crystal & space group & system & experiment & method & remark & result \\
\hline
Ti$_3$W$_2$O$_{12}$ & Pbcn, No. 60 & - & - & r²SCAN & - & static dielectric constant 26 \\
LuNi$_2$B$_2$C & I4/mmm, No. 139 & - & a = 3.464, c = 10.631 Å (diffraction) & r2SCANh & - & lattice parameter a 3.446 Å; cell length c 10.452 Å \\
AgZnPS$_4$ & Pna2$_1$, No. 33 & S$_\text{i}$, growth conditions giving the lowest defect formation energy & - & r2SCAN with HSE06 band edges & - & E$_{form}$ at the VBM (q = +2) 0.58 eV; E$_{form}$ at the VBM (q = 0) 1.54 eV; E$_{form}$ at the VBM (q = -2) 6.78 eV \\
MnPd12Pt3 & P4/mmm & - & - & r²SCAN & - & product of resistivity and electron mean free path along the least favourable axis 14.5 ×10⁻¹⁶ Ω m²; spin polarization P of the electric current 32 % \\
Ru$_2$ZrIn & Fm$\bar{3}$m, No. 225 & - & - & r²SCAN & metallic, and in good metals electrons carry most of the heat & κ$_e$ (Wiedemann–Franz, 300 K) 26 W/(m K); Pugh's ductility index (B/G) 2.38; longitudinal wave velocity 5.41 km/s; S-wave velocity V$_S$ 2.81 km/s; Debye velocity 3.14 km/s; Debye temperature (Θ$_D$) 365 K; minimal lattice thermal conductivity (k$_{min}$) 0.94 W/(m K) \\
KBaAs & P63/mmc & - & - & r2SCAN+rVV10 & - & E_above_hull 0.0 meV per atom; energy of cohesion 3.09 eV/atom; calculated density 4.25 g/cc \\
Rb$_5$IrO$_6$ & C2/m, No. 12 & - & - & r²SCAN & - & ⟨μ$_{spin}$(Ir)⟩ including induced moments 1.97 μ_B \\
Sc$_3$Mg & P6$_3$/mmc, No. 194 & - & - & r²SCAN & - & CIELAB lightness 77; CIE 1976 a* coordinate -4; b* 0.00; colour coordinate C* (CIELAB) 4 \\
Cs2Ca2PAs & P4mm & - & - & MACE-MPA-0 (machine-learned potential) & - & mean atomic volume 35 Å³/atom \\
SrSb2O4 & C2/m & - & - & r2SCAN+rVV10 & - & Pugh's ductility index (B/G) 1.55; longitudinal wave velocity 3.01 km/s; S-wave velocity V$_S$ 1.77 km/s; Debye velocity 1.96 km/s; Debye temperature (Θ$_D$) 223 K; minimal lattice thermal conductivity (k$_{min}$) 0.53 W/(m K) \\
WReS$_4$ & Pmmn, No. 59 & free-standing 2D crystal, layer count 2 & - & vdW-DF3-opt2 & - & energy of cleavage 0.4 J m⁻² \\
PtS$_2$Cl$_2$ & C2/m, No. 12 & free-standing 2D crystal, layer count 3 & - & LDA & - & surface electron affinity (EA) 6.3 eV \\
Lu2Sc2S4Br3Cl & Fmm2 & - & - & optB86b-vdW & doubtful: it includes the strain energy of another functional's geometry & mixing enthalpy with respect to Pmm2 LuScS$_2$Br$_2$ and Pmm2 LuScS$_2$Cl$_2$ 2.881 meV per atom \\
Ba$_3$Ag$_2$In$_3$ & C2/m, No. 12 & - & - & r²SCAN & - & ħω_p 2.99 eV; square root of the mean-square Fermi velocity 4.21 ×10⁵ m/s; λ × ρ$_0$ 25.2 ×10⁻¹⁶ Ω m²; min. plasma freq. 2.01 eV; largest intraband plasma frequency 3.76 eV; electrical resistivity times electron mean free path (ρ·λ) for transport along the best axis 16.2 ×10⁻¹⁶ Ω m² \\
RaLaZnRuO6 & Cm & - & - & r²SCAN & - & magnetization M 0.0 Bohr magnetons per atom \\
CdAlSbTe & R3m, No. 160 & V$_\text{Sb}$, growth conditions giving the lowest defect formation energy & - & r2SCAN+rVV10 with HSE06 band edges & further charges may be stable & defect formation energy E^f for a mid-gap Fermi level 2.58 eV \\
Mg$_6$NiRh$_5$ & Immm, No. 71 & - & - & r²SCAN & metallic, and in good metals electrons carry most of the heat & Pugh's ductility index (B/G) 1.92; longitudinal wave velocity 5.53 km/s; S-wave velocity V$_S$ 3.06 km/s; Debye velocity 3.41 km/s; Debye temperature (Θ$_D$) 416 K; minimal lattice thermal conductivity (k$_{min}$) 1.1 W/(m K) \\
GeNb$_2$Mo$_2$S$_8$ & Imm2, No. 44 & - & - & r2SCAN+rVV10 & - & calculated density 4.87 g/cc; energy above the convex hull of competing phases 86 meV per atom; energy of cohesion 5.13 eV/atom \\
tetragonal trinickel phosphide (110)/cubic lithium hydride (100) interface & - & - & - & r2SCAN+rVV10 & - & shortest distance across the interface 1.59 Å; interfacial dipole shift 2.31 eV \\
SnTe$_2$S$_6$ & C2/m, No. 12 & - & - & r2SCAN+rVV10 & - & E_above_hull 63 meV per atom; energy of cohesion 3.10 eV/atom; calculated density 4.29 g/cc; SOC-corrected formation energy -0.100 eV/atom \\
NiPdO$_3$ & R$\bar{3}$, No. 148 & - & - & r2SCAN+U & - & E_above_hull 0.0 meV per atom; calculated density 6.86 g/cc \\
Sr$_4$In$_2$Hg$_6$Sn$_3$Ge$_5$ & Fmm2, No. 42 & - & - & PET-MAD-S 1.6 (machine-learned potential) & without LO-TO splitting & highest Γ-point phonon frequency 199 cm^-1 \\
MgMnPt$_2$ & Cmmm, No. 65 & - & - & BEEF-vdW & - & mean atomic volume 16 Å³/atom \\
barytocalcite BaCa(CO$_3$)$_2$ & - & - & - & PBEsol, at the ground state's structure & - & estimated energy separation from the Ce³⁺ 5d state to the conduction band minimum 1.53 eV \\